crystal	symmetry	case	functional	remark	result	measured
CsAgAsCl6	C2	-	PET-OMAD-S (machine-learned potential)	-	lowest optical phonon at the zone centre (negative if imaginary) 28.43 cm⁻¹	-
colusite Cu13Ge3MoS16(1 1 1) slab	-	terminated by 3 Cu (out of Cu13Ge3) over 6 S (out of 16 S) and Mo	r²SCAN	-	work function 5.50 eV	-
C3H12BiCl3N6S3	Cc	-	r2SCAN+rVV10	-	energy above hull 79 meV/atom; cohesive energy 3.84 eV/atom; density 2.42 g/cm³; formation energy with spin-orbit coupling -0.406 eV/atom	-
Cu2AuGaS4	I-42m	-	r²SCAN	-	volume 19.1 Å³ per atom	-
MoPt2	Immm	-	TM	-	volume 15.0 Å³ per atom	volume = 15.06 Å³/atom (diffraction)
amorphous GeO2	-	Ga on Ge's site, mean over sites	HSE06	this method failed its lab check; a learned potential made the glass	transition level above valence band (0/-1) 1.65 eV; transition level below conduction band (0/-1) 3.58 eV	-
NiRhY3(0 1 0) slab	P21/m	5.9 Å film	HSE06	-	density of states within about 0.2 eV of the Fermi level 0.474 states/eV per atom	-
AlCu2InSe4	I-4	-	HSE06	-	theoretical band gap 1.48 eV	-
lithium tetrabromoaluminate (LiAlBr4)	P-42c	-	r2SCAN+rVV10	-	energy above hull 7 meV/atom; cohesive energy 3.31 eV/atom; density 3.28 g/cm³	-
Li8NbO6	P-1	-	r²SCAN	-	electron density of states mass 14 m_e; effective density of conduction states at 300 K 1.2e+21 per cm³; distance to the next conduction band of its spin 0.13 eV; hole mass 6.6 m_e; hole density of states mass 6.5 m_e; effective density of valence states at 300 K 4.2e+20 per cm³	-
BiRu2Y5	I4/mcm	-	r²SCAN	-	mean Bader basin volume (Y) 19.1 Å³; mean Bader basin volume (Ru) 32.9 Å³; mean Bader basin volume (Bi) 45.2 Å³	-
ordered ScTe0.75Se0.25	Cmmm	-	r²SCAN	-	wavelength (dip in reflectance) 540 nm; reflectance (dip in reflectance) 22 %	-
B13CoLu4	P4/mnc	-	r²SCAN	-	unscreened plasma energy of free electrons 2.77 eV; least unscreened plasma energy over polarisations 2.57 eV; lowest plasmon 19.45 eV; sunlight absorbed by an opaque piece 48 %; daylight through a 10 nm film 37 %; width of hyperbolic range 0.00 eV	-
lanthanum arsenate (LaAsO4)	I41/amd	-	HSE06	-	volume 14.9 Å³ per atom	-
KNp2Te6Tl3	C2/m	-	r2SCAN+rVV10	-	magnetic moment 0.00 μB per atom	-
SrInGe	Pnma	-	r²SCAN	-	interband ε2 (0.5 eV) 21; interband ε2 (0.75 eV) 25; interband ε2 (1 eV) 17; interband ε2 (1.25 eV) 21; interband ε2 (1.5 eV) 20; interband ε2 (2 eV) 21	-
ZrNi6Al	P4/mmm	-	r²SCAN	-	field gradient Vzz (Zr) 1.05 ×10²¹ V/m²; field gradient's asymmetry (Zr) 0.00; quadrupole coupling size (Zr) 4.46 MHz; highest NQR line (Zr) 1.34 MHz; field gradient Vzz (Al) -0.26 ×10²¹ V/m²; field gradient's asymmetry (Al) 0.00	-
Au2V	Cmcm	-	revPBE+D3	in its own antiferromagnetic order	magnetic moment 0.00 μB per atom	-
Al2NP	I-42d	-	r²SCAN	-	density 2.80 g/cm³; cohesive energy 4.83 eV/atom	-
RbCeIn2Cl6	R3	-	r2SCAN+U	-	field gradient Vzz (Rb) 2.73 ×10²¹ V/m²; field gradient's asymmetry (Rb) 0.00; quadrupole coupling size (Rb) 8.81 MHz; highest NQR line (Rb) 4.41 MHz	-
GaO3Sc	C2/m	wavelength: 193, thickness: 2000, diameter: 50, bias: 3, gap: HSE06, bands: semilocal, electron mobility: 60	a device simulation on DFT inputs	with an input set by hand	mobility of electrons in the photodiode 60.0 cm²/(V s)	-
AsBO3Sr3	P63/mmc	at 300 K	r²SCAN	-	frequency below which heat is carried in 100 nm grains (50%) 67 cm-1; frequency below which heat is carried in 100 nm grains (90%) 211 cm-1	-
As2BiS3Y6	C2/m	-	r²SCAN	-	formation energy -1.90 eV per atom	-
CaFe2Ni3	P6/mmm	-	r²SCAN	-	magnetic moment 1.25 μB per atom	-
C12H14MnN4O14	P-1	-	r2SCAN + SOC	-	magnetic anisotropy constant 0.026 MJ/m³; magnetic anisotropy energy 0.067 meV per magnetic atom; spin magnetisation 0.14 T	-
BaF7Ta	Pa-3	Ti-for-Ta substitution (TiTa)	r2SCAN with HSE06 band edges	further charges may be stable	transition level above valence band (0/-1) 2.35 eV; transition level below conduction band (0/-1) 5.71 eV; transition level above valence band (-1/-2) 7.37 eV; transition level below conduction band (-1/-2) 0.69 eV	-
Ag3CeF8	R-3m	-	r²SCAN	-	magnetisation 0.068 T; spin polarisation at Fermi level -100 %	-
Ag3Ca2Sc	P4/mmm	-	r²SCAN	-	field gradient Vzz (Ca) -1.03 ×10²¹ V/m²; field gradient's asymmetry (Ca) 0.00; quadrupole coupling size (Ca) 1.02 MHz; highest NQR line (Ca) 0.218 MHz; field gradient Vzz (Sc) 1.52 ×10²¹ V/m²; field gradient's asymmetry (Sc) 0.00	-
B3O9Sr3V	R-3	at 600 K	r2SCAN+U	-	lattice thermal conductivity 1.5 W/(m K); isotopically pure lattice thermal conductivity 1.5 W/(m K); lattice thermal conductivity in 100 nm grains 1.4 W/(m K); lattice thermal diffusivity 0.48 mm²/s; isochoric heat capacity 3.04 MJ/(m³ K); heat capacity weighted anharmonic linewidth percent of frequency 5.3	-
CoPtW2	Pmmm	on the lattice of W2IrPt	PBEsol+DMFT	-	largest lasting moment of a d shell in the paramagnet 0.459 μB; largest instantaneous moment of a d shell 1.543 μB; mass enhancement of the quasiparticles 1.521	-
CaIO2Sb	Cmcm	-	r²SCAN	-	theoretical least direct gap with spin-orbit coupling 3.48 eV	-
CMn5Si	Cmcm	-	r²SCAN	-	resistivity times mean free path along worst axis 38.0 ×10⁻¹⁶ Ω m²; spin polarisation of current 31 %	-